Computed values

r²SCAN predicts that HfCuGa2 [Cmcm] has an E above hull of 48 meV atom⁻¹, an atomization energy per atom of 4.34 eV atom⁻¹, a total DOS at the Fermi energy of 0.43 per eV per atom, a bare electronic specific heat coefficient γ of 4.04 mJ/(mol K²), a ρ_calc of 10.12 g/cm³ and a formation energy E_f calculated with spin–orbit coupling (SOC) of -0.357 eV atom⁻¹.
r²SCAN predicts that Sr3AgF7 [Cmcm] has an isochoric heat capacity C_V at T = 50 K of 67 J/(mol K), an isochoric heat capacity C_V at T = 100 K of 151 J/(mol K), an isochoric heat capacity C_V at T = 200 K of 228 J/(mol K), an isochoric heat capacity C_V at T = 298 K of 251 J/(mol K), an isochoric heat capacity C_V at T = 600 K of 268 J/(mol K) and an isochoric heat capacity C_V at T = 1000 K of 272 J/(mol K).
r²SCAN predicts that Au6ZnGe [I4/mmm] has an E above hull of 86 meV atom⁻¹, an atomization energy per atom of 3.22 eV atom⁻¹, a total DOS at the Fermi energy of 0.29 per eV per atom, a bare electronic specific heat coefficient γ of 5.52 mJ/(mol K²), a ρ_calc of 15.67 g/cm³ and a formation energy E_f calculated with spin–orbit coupling (SOC) of 0.011 eV atom⁻¹.
r2SCAN+rVV10 gives non-crystalline Si43N31H26 (ρ = 1.986 g/cm³) (remark: a learned potential made the glass) a vibrational entropy (300 K) of 1.42 k_B per atom and an E_ZPE of 130 meV atom⁻¹.
As measured, CaSi (Cmcm) has a volume of 24.22 Å³/atom (diffraction), a density of 2.32 g/cm³ (orthorhombic) and a heat capacity of 46.42 J/(mol K) (orthorhombic, 298.15 K). r²SCAN gives CrB-type CaSi a V(300 K) of 24.03 Å³/atom, a theoretical density at a temperature of 300 K of 2.35 g/cm³, a bulk modulus K_0 in the static approximation of 56 GPa, a bulk modulus at 0 K of 55 GPa, a bulk modulus at room temperature of 54 GPa and a constant-pressure heat capacity at room temperature of 46.8 J/(mol K).
r2SCAN+U gives BaVO3 [Pm-3m] an E above hull of 95 meV atom⁻¹, a total DOS at the Fermi energy of 0.30 per eV per atom, a bare electronic specific heat coefficient γ of 3.50 mJ/(mol K²) and a ρ_calc of 6.42 g/cm³.
r²SCAN gives CaRuO4 [I41/amd] an isochoric heat capacity C_V at T = 50 K of 27.0 J/(mol K), an isochoric heat capacity C_V at T = 100 K of 65.4 J/(mol K), an isochoric heat capacity C_V at T = 200 K of 101.4 J/(mol K), an isochoric heat capacity C_V at T = 298 K of 117.6 J/(mol K), an isochoric heat capacity C_V at T = 600 K of 138.6 J/(mol K) and an isochoric heat capacity C_V at T = 1000 K of 145.2 J/(mol K).
r²SCAN gives SrHfCu4Al2 [P-6m2] an E above hull of 79 meV atom⁻¹, an atomization energy per atom of 4.10 eV atom⁻¹, a total DOS at the Fermi energy of 0.37 per eV per atom, a bare electronic specific heat coefficient γ of 7.04 mJ/(mol K²), a ρ_calc of 6.74 g/cm³ and a formation energy E_f calculated with spin–orbit coupling (SOC) of -0.239 eV atom⁻¹.
PBEsol+DMFT gives LuCoIrGe2 [I-4m2] (-0.75% biaxial strain in the (001) plane) an electronic specific heat coefficient of 5.345 mJ/(mol K²).
r2SCAN+rVV10 gives B2H6 [P21/c] an isochoric heat capacity C_V at T = 50 K of 20.8 J/(mol K), an isochoric heat capacity C_V at T = 100 K of 39.2 J/(mol K), an isochoric heat capacity C_V at T = 200 K of 55.2 J/(mol K), an isochoric heat capacity C_V at T = 298 K of 71.2 J/(mol K), an isochoric heat capacity C_V at T = 600 K of 115.2 J/(mol K) and an isochoric heat capacity C_V at T = 1000 K of 151.2 J/(mol K).
r²SCAN gives Hf3Ni2Pt2As4 [Pm] an E above hull of 79 meV atom⁻¹, an atomization energy per atom of 5.48 eV atom⁻¹, a total DOS at the Fermi energy of 0.23 per eV per atom, a bare electronic specific heat coefficient γ of 6.1 mJ/(mol K²), a ρ_calc of 11.94 g/cm³ and a formation energy E_f calculated with spin–orbit coupling (SOC) of -0.812 eV atom⁻¹.
r²SCAN predicts that WRu3 [Pm-3m] has an E above hull of 38 meV atom⁻¹, an atomization energy per atom of 6.73 eV atom⁻¹, a total DOS at the Fermi energy of 0.86 per eV per atom, a bare electronic specific heat coefficient γ of 8.08 mJ/(mol K²), a ρ_calc of 14.36 g/cm³ and a formation energy E_f calculated with spin–orbit coupling (SOC) of -0.008 eV atom⁻¹.
r2SCAN+rVV10 predicts that non-crystalline (SiO2)0.55(CaO)0.36(MgO)0.09 (remark: a learned potential made the glass) has a vibrational entropy (300 K) of 2.00 k_B per atom and an E_ZPE of 88.2 meV atom⁻¹.
r2SCAN+U gives V2(SO4)3 [C2/c] a phonon entropy at 50 K of 17 J/(mol K), a phonon entropy at 100 K of 66 J/(mol K), a phonon entropy at 200 K of 172 J/(mol K), a phonon entropy at 298 K of 267 J/(mol K), a phonon entropy at 600 K of 488 J/(mol K) and a phonon entropy at 1000 K of 682 J/(mol K).
PBEsol+DMFT predicts that TiZnGe [P-6m2] has an electronic specific heat coefficient of 6.675 mJ/(mol K²).
r²SCAN predicts that TiAu4Zn3 [P4/mmm] has an E above hull of 40 meV atom⁻¹, an atomization energy per atom of 3.12 eV atom⁻¹, a total DOS at the Fermi energy of 0.49 per eV per atom, a bare electronic specific heat coefficient γ of 9.36 mJ/(mol K²), a ρ_calc of 13.39 g/cm³ and a formation energy E_f calculated with spin–orbit coupling (SOC) of -0.292 eV atom⁻¹.
r2SCAN+rVV10 predicts that non-crystalline SiO2–TeO2 (10 mol% SiO2, 90 mol% TeO2) (remark: a learned potential made the glass) has a vibrational entropy (300 K) of 2.80 k_B per atom and an E_ZPE of 65.0 meV atom⁻¹.
In experiments on Mn2Si (phase not stated), the density is 6.2 g/cm³ (288 K). r²SCAN predicts that Mn2Si [P-62m] has an E above hull of 29 meV atom⁻¹, an atomization energy per atom of 4.03 eV atom⁻¹, a total DOS at the Fermi energy of 0.35 per eV per atom, a bare electronic specific heat coefficient γ of 2.49 mJ/(mol K²) and a ρ_calc of 5.86 g/cm³.
r²SCAN predicts that Ca2IrGa3 [P63/mmc] has an E above hull of 0.0 meV atom⁻¹, an atomization energy per atom of 3.99 eV atom⁻¹, a total DOS at the Fermi energy of 0.39 per eV per atom, a bare electronic specific heat coefficient γ of 5.46 mJ/(mol K²), a ρ_calc of 7.07 g/cm³ and a formation energy E_f calculated with spin–orbit coupling (SOC) of -0.684 eV atom⁻¹.
r²SCAN gives HfTiN [C2/m] an E above hull of 36 meV atom⁻¹, an atomization energy per atom of 6.65 eV atom⁻¹, a total DOS at the Fermi energy of 0.77 per eV per atom, a bare electronic specific heat coefficient γ of 5.43 mJ/(mol K²), a ρ_calc of 9.53 g/cm³ and a formation energy E_f calculated with spin–orbit coupling (SOC) of -1.377 eV atom⁻¹.
In the lab, BaAl4 (I4/mmm) shows a density of 3.54 g/cm³ (X-ray density). r²SCAN gives BaAl4 [I4/mmm] an E above hull of 0.0 meV atom⁻¹, an atomization energy per atom of 3.56 eV atom⁻¹, a total DOS at the Fermi energy of 0.23 per eV per atom, a bare electronic specific heat coefficient γ of 2.75 mJ/(mol K²) and a ρ_calc of 3.45 g/cm³.
GGA-PBEsol gives SnCuGe [F-43m] a lowest optical-branch frequency at the BZ center (negative for an imaginary mode) of 120.1 cm-1, a direction-averaged CLTE at room temperature of 16.70 10⁻⁶/K, a mean Gruneisen parameter ⟨γ⟩ (300 K) of 1.976, a constant-pressure heat capacity (Cp) at room temperature of 75.69 J/(mol K) and a S(298.15 K) of 128.16 J/(mol K).
r2SCAN+rVV10 gives HgBi2 [I4/mmm] an E above hull of 135 meV atom⁻¹, an atomization energy per atom of 1.81 eV atom⁻¹, a total DOS at the Fermi energy of 0.43 per eV per atom, a bare electronic specific heat coefficient γ of 3.03 mJ/(mol K²), a ρ_calc of 11.02 g/cm³ and a formation energy E_f calculated with spin–orbit coupling (SOC) of 0.136 eV atom⁻¹.
r²SCAN predicts that CaTi2Sb2O [P4/mmm] has an E above hull of 49 meV atom⁻¹, an atomization energy per atom of 4.69 eV atom⁻¹, a total DOS at the Fermi energy of 0.16 per eV per atom, a bare electronic specific heat coefficient γ of 2.22 mJ/(mol K²), a ρ_calc of 5.15 g/cm³ and a formation energy E_f calculated with spin–orbit coupling (SOC) of -1.456 eV atom⁻¹.